Formula, Space group, System, Theory, Remark, Result, observed
InF₃, "Pnma, no. 62", -, hybrid DFT (HSE06), -, calculated electronic band gap 6.42 eV, InF3 (R-3c): band gap 8.2 eV
NaNbSe2, P63/mmc, -, r²SCAN+SOC, "The undoped crystal's own electrons and holes change the coefficient by 10 μV/K or more up to 10¹⁸ per cm³ at 600 K and up to 10¹⁹ at 900 K, and the second set's often at heavier doping and lower temperature too. Those values hang on the gap, and on giving electrons and holes the same relaxation time. r2SCAN usually makes a gap too narrow. HSE06 gives these bands a gap of 0.97 eV", "σa/τ (undoped, 600 K) 0.0088 ×10¹⁸ per Ω m s; σa/τ (undoped, 900 K) 0.16 ×10¹⁸ per Ω m s; σc/τ (undoped, 600 K) 0.013 ×10¹⁸ per Ω m s", -
SrNb₂O₅, "P2/m, no. 10", -, DFT (r2SCAN), -, formation energy with respect to competing phases 22 meV per atom; cohesive energy (E_coh) 6.61 eV/atom; density of states at the Fermi energy 0.20 per eV per atom, -
CsNa₂Be₆(BO₃)₅, "C2, no. 5", at T = 300 K, DFT (r2SCAN), -, median group velocity of heat-carrying phonons 2.1 km s⁻¹, -
La8SbAs3Te4, R-3m, -, r²SCAN+rVV10, -, average volume of lanthanum atoms by Bader partitioning 24.1 Å3; average volume of antimony atoms by Bader partitioning 42.1 Å3; average volume of arsenic atoms by Bader partitioning 36.4 Å3; average volume of tellurium atoms by Bader partitioning 43.0 Å3, -
Ag₁₃Au₂, "P1̄, no. 2", -, DFT (r2SCAN), -, average volume of silver atoms by Bader partitioning 16.9 Å3; average volume of gold atoms by Bader partitioning 19.7 Å3, -
ordered PdPtSe₀.₅S₁.₅(102) surface, "P4̄m2, no. 115", "top layer SeS, then Pd₂Pt₂ and, on the other side, top layer S, then S and Pd₂Pt₂", DFT (r2SCAN), -, avg. surface energy γs 0.78 J m-2; isotropic part of the mean tensile surface stress 0.4 N/m, -
AsSeS, "P2₁, no. 4", -, r²SCAN+rVV10, -, bulk modulus B 13 GPa, -
Ba₆GaI₅, "C2/m, no. 12", -, r²SCAN+rVV10, -, "intraband plasma frequency 2.55 eV; rms electron group velocity at EF 5.12 ×10⁵ m/s; λ × ρ0 39.5 ×10⁻¹⁶ Ω m²; ωp,min 2.30 eV; largest principal value of ωp 2.72 eV; product of bulk resistivity and mean free path (ρ0λ) along the optimal axis 35.3 ×10⁻¹⁶ Ω m²", -
H as an interstitial at the interface of Y3Si5(0001) on Si(111), -, 1.3×10¹⁴ per cm², hybrid DFT (HSE06), an idealized interface; the same calculation in r2SCAN failed its lab check, energy of segregation from the silicon interior to the interface -2.60 eV; E_seg (relative to bulk Y₃Si₅) -0.64 eV; partitioning energy (bulk Y₃Si₅ minus bulk Si) -1.95 eV; ΔΦBn (doped − undoped) -0.01 eV, -
MgVO₂, "R3̄m, no. 166", "temperature: 300, grain: 20", r²SCAN+U, -, "Γ_4ph/Γ_total of heat-carrying phonons at 300 K (r2SCAN+U, BTE) 7.9 %; mean free path at which the normalized cumulative κph reaches 0.5 at 300 K in r²SCAN+U BTE calculations 37.4 nm", -
K₂PaIrO₆, "Fm3̄m, no. 225", -, DFT (r2SCAN), -, calculated band gap with SOC 0.00 eV, -
La₄Cu₃MoO₁₂, "P2₁/m, no. 11", -, DFT (r2SCAN), -, mean atomic volume 14.9 A^3/atom, "La4Cu3MoO12 (Pm): volume 14.90 Å³/atom (153 K, diffraction)"
"Ga0.375Al0.625N/Al0.9375In0.0625N heterostructure, pseudomorphic on Ga0.375Al0.625N(101̄0)", -, -, HSE06+SOC, -, conduction band offset Ec(In₀.₀₆₂₅Al₀.₉₃₇₅N) − Ec(Al₀.₆₂₅Ga₀.₃₇₅N) 0.136 eV; calculated bandgap of Ga0.375Al0.625N 4.62 eV; calculated bandgap of Al0.9375In0.0625N 4.89 eV, -
"crystalline WYC₂/amorphous HfO₂ gate stack, interfacial oxygen 4.5 nm⁻²", -, -, r²SCAN with HSE06 band edges, a learned potential made the glass; doubtful, φBp 4.265 eV, -
Cu₂MgTiS₄, "I4̄2m, no. 121", "magnesium-on-copper antisite defect (Mg_Cu), at the defect's most favorable μ limit", r²SCAN with HSE06 band edges, further charges may be stable, formation energy at the VBM for charge state +1 -0.27 eV; formation energy at the VBM for charge state 0 1.41 eV, -
UWB₄, "Cmmm, no. 65", -, DFT (r2SCAN), -, "number of electrons in occupied 6d states per U atom 2.7; uranium 6d band centre (filled states only, Fermi level at zero) -4.40 eV; number of electrons in occupied 5f states per U atom 2.8; uranium 5f band centre (filled states only, Fermi level at zero) -1.17 eV; number of electrons in occupied 5d states per W atom 4.7; tungsten 5d band centre (filled states only, Fermi level at zero) -3.61 eV", -
ordered Sc₀.₂₅Al₀.₇₅N, "Cm, no. 8", scandium monovacancy (V_Sc), r²SCAN with HSE06 band edges, further charges may be stable, ZPL position for hole capture by a center of charge -2 2.68 eV; reorganization energy for hole capture by the q = -2 defect 0.51 eV; mean phonon energy Eph for capture of a hole by the -2 charge state 65 meV; lower limit on the Huang–Rhys factor for hole capture by a center of charge -2 7.9; classical barrier for nonradiative hole capture in charge state -2 2.30 eV; emission maximum assuming radiative hole capture by a center of charge -2 2.17 eV, -
Rb₂AgPS₄(100) surface, "P1̄, no. 2", 11.5 Å thick film, rev-vdW-DF2, -, calculated electronic band gap 2.21 eV, "bulk Rb2AgPS4 (P-1): band gap 2.6 eV (298 K, diffuse reflectance)"
LiB₆C, "Amm2, no. 38", -, DFT (r2SCAN), -, largest electro-optic tensor element rij 0.29 pm/V; max. electro-optic FOM (n³r) 4.48 pm/V; maximum n³r/ε with ε along the applied field 0.64 pm/V, -
ordered K₀.₅Rb₀.₅HI₂, "I422, no. 97", -, hybrid DFT (HSE06), -, calculated electronic band gap 4.75 eV, -
AgAlSnSe₄, "I4̄, no. 82", conduction-band electrons, r²SCAN+SOC, -, Seebeck coefficient at 300 K and a carrier concentration of 1e+18 cm⁻³ -297 uV/K; Seebeck coefficient at 300 K and a carrier concentration of 1e+19 cm⁻³ -125 uV/K; Seebeck coefficient at 300 K and a carrier concentration of 1e+20 cm⁻³ -43 uV/K, -
SrPdAuZn, "R3m, no. 160", -, DFT (r2SCAN), -, E_f -0.63 eV/atom, -
Ca₂Sb₂S₅, "P2₁/c, no. 14", -, "a hybrid's calculation of manganese's light (HSE06 ΔSCF on r²SCAN+U's structure, scaled to measurement)", -, Eem(Mn²⁺) 1.836 eV, -
Tb2OSeF2, P63/m, -, r²SCAN shifted to the HSE06 gap, 4f levels left out, energy at which direct absorption first reaches 1 per micrometre 4.11 eV; calculated optical absorption onset relative to Eg 0.28 eV; energy at which direct absorption first reaches 10 per micrometre 4.31 eV; direct optical absorption coefficient α at λ = 589 nm 0.00 per μm; ideal solar cell efficiency for a 0.5 μm thick absorber with direct absorption only 0.0 %, -
C₆N₆O₃, "P2₁/c, no. 14", 4 GPa, rVV10, -, lowest optical phonon frequency at Γ (imaginary shown as negative) 30.33 cm⁻¹, -
AgCuAl₂Te₄, "I4̄2m, no. 121", conduction-band electrons, HSE06+SOC, -, Seebeck coefficient at 900 K and a carrier concentration of 1e+18 cm⁻³ -537 uV/K; Seebeck coefficient at 900 K and a carrier concentration of 1e+19 cm⁻³ -345 uV/K; Seebeck coefficient at 900 K and a carrier concentration of 1e+20 cm⁻³ -182 uV/K, -
Ti₈VSn₂, "Immm, no. 71", -, DFT (r2SCAN), -, mean atoms-in-molecules (AIM) charge on Ti 0.60 e; mean atoms-in-molecules (AIM) charge on V -1.15 e; mean atoms-in-molecules (AIM) charge on Sn -1.81 e, -
GeSi64, P-43m, at 600 K, DFT (r2SCAN), -, median mean free path (MFP) of heat-conducting phonons 12 nm; median group velocity of heat-carrying phonons 3.0 km s⁻¹; median τ of heat-carrying phonons 4.0 ps, -
SrSc₂F₈, "C2/m, no. 12", -, DFT (r2SCAN), -, dν/dP of the highest-wavenumber mode 4.5 cm-1/GPa; Grüneisen constant of the highest-frequency vibration 0.99; γ_min for phonon modes with ω ≥ 50 cm-1 0.56; bulk modulus 110 GPa, -
Mo₂C, "Pbcn, no. 60", -, hybrid DFT (HSE06), -, E_f -0.13 eV/atom, "formation enthalpy -52.3 kJ/mol, or -0.181 eV/atom (orthorhombic, 298 K)"
NaVO₃(112̄0) surface, "R3̄, no. 148", -, r²SCAN+rVV10, perhaps lowered by a distortion, surface formation energy 0.55 J m-2, -